Simulation summary

| Crystal | Symmetry | System | Method | Remark | Result | experiment |
|---|---|---|---|---|---|---|
| Ir4LaCa | F-43m | - | DFT-r2SCAN | - | Ir–Ir nearest-neighbor distance 2.69 Å; d_NN(Ca–Ir) 3.16 Å; d_NN(La–Ir) 3.16 Å | - |
| RhCr3V4 | P4/mmm | - | DFT-r2SCAN | - | EFG tensor eigenvalue V_zz for V 0.53 ×10²¹ V/m²; EFG asymmetry parameter η at the V site 0.67; V quadrupolar coupling constant C_Q (absolute value) 0.667 MHz; highest pure quadrupole resonance frequency of vanadium 0.136 MHz; EFG tensor eigenvalue V_zz for Rh 2.77 ×10²¹ V/m²; EFG asymmetry parameter η at the Rh site 0.00 | - |
| Ta2MoSe4Te2 | P3m1 | -1.2% uniaxial strain along [11-20] | rVV10 | - | electronic density of states near the Fermi level (within about 0.2 eV) 0.722 states/eV per atom; strain energy per atom 1.229 meV atom⁻¹; axial stress under uniaxial loading (tensile positive) -1.408 GPa | - |
| C8H7CuO2S | Pc | - | r2SCAN+rVV10 | - | in-plane effective electron mass m*_e,∥ 0.78 m₀; electron DOS effective mass 1.5 m₀; N_c at 300 K 4.7e+19 per cm³; energy separation to the next conduction band 0.31 eV; effective mass of holes 0.90 m₀; in-plane m_h* 0.60 m₀ | - |
| ordered Ba0.5Sr0.5Se0.5S0.5 | R3m | - | r2SCAN and r2SCAN+rVV10 | signs depend on the cell's orientation | ionic contribution to the electro-optic coefficient r51 0.11 pm/V; ionic contribution to the electro-optic coefficient r13 0.05 pm/V; ionic contribution to the electro-optic coefficient r22 0.02 pm/V; ionic contribution to the electro-optic coefficient r33 0.17 pm/V | - |
| BiMgVO5 | P21/c | - | DFT-HSE06 | - | computed smallest direct gap 4.44 eV; computed band gap in the presence of spin-orbit coupling 4.25 eV; computed lowest direct energy gap with spin–orbit effects 4.30 eV | - |
| Hf3Sr4O10 | I4/mmm | - | DFT-r2SCAN | - | average Bader volume of Sr 17.4 Å3; average Bader volume of Hf 9.5 Å3; average Bader volume of O 14.8 Å3 | - |
| Al2STe2 | Imm2 | - | PET-OMAD-S (machine-learned potential) | - | modulus of rigidity (Hill average) 17.79 GPa; Hill-averaged Young's modulus 43.09 GPa; VRH Poisson's ratio 0.211; longitudinal sound velocity v_l (polycrystalline) 3.474 km/s; transverse elastic wave velocity in the polycrystal 2.103 km/s; Θ_D (elastic) 227.4 K | - |
| YHg2Al2 | I4/mmm | - | DFT-HSE06 | - | formation energy from the elements -0.4 eV/atom | - |
| RhCu5Au6 | Immm | - | DFT-r2SCAN | - | EFG tensor eigenvalue V_zz for Rh -2.05 ×10²¹ V/m²; EFG asymmetry parameter η at the Rh site 0.55 | - |
| diamond cubic Si | Fd-3m | Pt on Si's site next to Te on Si's site | DFT-HSE06 | - | E(+/2+) - E_VBM 0.26 eV; E_CBM - E(+/2+) 0.88 eV; E(0/+) - E_VBM 0.64 eV; E_CBM - E(0/+) 0.51 eV | - |
| V2Sn2S5Se3 | Pm | - | r2SCAN+D3(BJ) | doubtful: it includes the strain energy of another functional's geometry | formation energy from the elements -0.7 eV/atom | - |
| MnCu6Y4S10 | P-1 | - | DFT-HSE06 | - | computed smallest direct gap 2.51 eV | - |
| In4Pt3Ba | P4/mmm | - | DFT-r2SCAN | - | ω_p 4.95 eV; v_F,rms 6.68 ×10⁵ m/s; ρλ 14.1 ×10⁻¹⁶ Ω m²; plasma frequency along the direction where it is lowest 4.08 eV; ħω_p (max) 5.33 eV; electrical resistivity times electron mean free path (ρ·λ) for transport along the best axis 11.9 ×10⁻¹⁶ Ω m² | - |
| Ag3Au2 | I4/mmm | under an applied pressure of 3 GPa | DFT-r2SCAN | - | lowest optical-branch frequency at the BZ center (negative for an imaginary mode) 75.73 1/cm | - |
| MoDyB4 | Pbam | - | DFT-r2SCAN | - | rigidity modulus 202 GPa; modulus of elasticity 466 GPa | - |
| Zn4La5 | C2/m | - | DFT-r2SCAN | - | relative change in magnetic moment per unit volumetric strain, (dM/M)/(dV/V) 2.16; bulk modulus 36.5 GPa | - |
| MgCoAl3 | Pnma | - | DFT-r2SCAN | - | Co quadrupolar coupling constant C_Q (absolute value) 17.6 MHz; highest pure quadrupole resonance frequency of cobalt 3.41 MHz | - |
| Sc4Mg5Co2 | P2/m | - | DFT-r2SCAN | - | EFG tensor eigenvalue V_zz for Co 5.08 ×10²¹ V/m²; EFG asymmetry parameter η at the Co site 0.10; Co quadrupolar coupling constant C_Q (absolute value) 51.6 MHz; highest pure quadrupole resonance frequency of cobalt 11.0 MHz | - |
| CuIrRuSi | F-43m | - | DFT-r2SCAN | - | d_NN(Ir–Cu) 2.54 Å; d_NN(Ru–Cu) 2.54 Å; d_NN(Ru–Si) 2.54 Å | - |
| BiTbBr6 | C2 | - | r2SCAN+rVV10 | - | in-plane effective electron mass m*_e,∥ 2.5 m₀; electron DOS effective mass 4.5 m₀; N_c at 300 K 2.4e+20 per cm³; energy separation to the next conduction band 0.04 eV; effective mass of holes 2.0 m₀; in-plane m_h* 1.9 m₀ | - |
| YCuMgSe3 | P21/m | - | DFT-r2SCAN | - | formation energy from the elements -1.4 eV/atom | - |
| SnInFe2O6 | P1 | - | r2SCAN+U | - | EFG tensor eigenvalue V_zz for In 6.40 ×10²¹ V/m²; EFG asymmetry parameter η at the In site 0.17; In quadrupolar coupling constant C_Q (absolute value) 119 MHz; highest pure quadrupole resonance frequency of indium 19.8 MHz; EFG tensor eigenvalue V_zz for Sn -2.37 ×10²¹ V/m²; EFG asymmetry parameter η at the Sn site 1 | - |
| PuMnBaO6 | P-31c | - | r2SCAN+U | - | d_NN(Mn–O) 1.91 Å; d_NN(Pu–O) 2.06 Å; d_NN(Ba–O) 2.69 Å | - |
| ZnPdCoSc | F-43m | - | DFT-r2SCAN | - | d_NN(Co–Zn) 2.68 Å; d_NN(Sc–Co) 2.68 Å; d_NN(Sc–Pd) 2.68 Å | - |
| Mo0.5W0.5Se2/ZrSe2 heterobilayer | - | - | r2SCAN+rVV10 | - | E_bind 15.8 meV/Å²; van der Waals gap 3.46 Å; dipole-induced potential step at the interface -0.0850 eV | - |
| Co(VO)2(PO4)2 | P21/c | at 600 K | r2SCAN+U | - | lattice thermal conductivity 2.6 W/mK; lattice thermal conductivity κ_pure of isotopically pure material 2.6 W/mK; phonon thermal conductivity for a grain size of 100 nm 2.3 W/mK; phononic thermal diffusivity 0.83 mm²/s; heat capacity at constant volume (C_v) 3.19 MJ/(m³ K); heat-capacity-weighted anharmonic linewidth (% of frequency) 4.0 | - |
| Mg5InSn6 | Immm | - | DFT-r2SCAN | - | computed band gap in the presence of spin-orbit coupling 0.00 eV | - |
| SrSnO3 | P21/m | neutral O vacancy (site 1 of 3), 30-atom cell | HSEsol | - | computed width of the largest electronic gap close to E_F 3.165 eV; computed energy gap between occupied and unoccupied states 3.165 eV | undoped SrSnO3 (Pnma): band gap = 4.1 eV |
| Sn2BaO3 | Imma | mobile holes (h⁺) | r2SCAN+SOC | The undoped crystal's own electrons and holes change the coefficient by 10 μV/K or more up to 10¹⁸ per cm³ at 900 K, and the second set's often at heavier doping and lower temperature too. Those values hang on the gap, and on giving electrons and holes the same relaxation time. r2SCAN usually makes a gap too narrow. HSE06 gives these bands a gap of 1.28 eV | Seebeck coefficient α for a doping density of 1e+18/cm³ at 300 K 479 uV/K; Seebeck coefficient α for a doping density of 1e+19/cm³ at 300 K 285 uV/K; Seebeck coefficient α for a doping density of 1e+20/cm³ at 300 K 125 uV/K; Seebeck coefficient α for a doping density of 1e+21/cm³ at 300 K 26 uV/K | - |
| Na2H4TeO6 | C2/c | - | r2SCAN+rVV10 | - | rigidity modulus 25.6 GPa; modulus of elasticity 64.4 GPa; Poisson ratio (ν) 0.26; mass density 3.48 g cm⁻³; bulk modulus 44.3 GPa; universal anisotropy index A^U 1.0 | - |
| C13H13F2NO5 | P-1 | - | r2SCAN+rVV10 | - | C 2p orbital occupancy per atom 2.6; occupied C 2p band center relative to the valence band maximum -5.15 eV; H 1s orbital occupancy per atom 0.7; occupied H 1s band center relative to the valence band maximum -5.34 eV; O 2p orbital occupancy per atom 4.4; occupied O 2p band center relative to the valence band maximum -4.03 eV | - |